{"formula": "skippenite (Bi2Se2Te)", "sg": "R-3m", "case": "under 1.5 GPa pressure", "xc": "r2SCAN+D3(BJ)", "calculated direct band gap [eV]": 0.882, "expt.": "Bi2Se2Te (alloy, R-3m) at ambient pressure: band gap = 0.25 eV (ARPES at 10-80 K)"}
{"formula": "Be3 Fe1 H4", "sg": "P-43m", "xc": "GGA-PBEsol", "magnetic moment per atom [μ_B/atom]": 0.00}
{"formula": "Al1 Ga1 Sb2", "sg": "I-42d", "case": "antimony vacancy defect (Vac(Sb))", "xc": "HSE", "remark": "further charges may be stable", "donor level (+/0) above Ev [eV]": 0.71, "donor level (+/0) below Ec [eV]": 0.70, "transition level (0/3−) above Ev [eV]": 0.78, "transition level (0/3−) below Ec [eV]": 0.63}
{"formula": "barium molybdate(VI)", "sg": "I41/a", "case": "under 16 GPa pressure", "xc": "TASK", "remark": "doubtful", "direction-averaged hole mass mh (harmonic mean) [m0]": 2.460}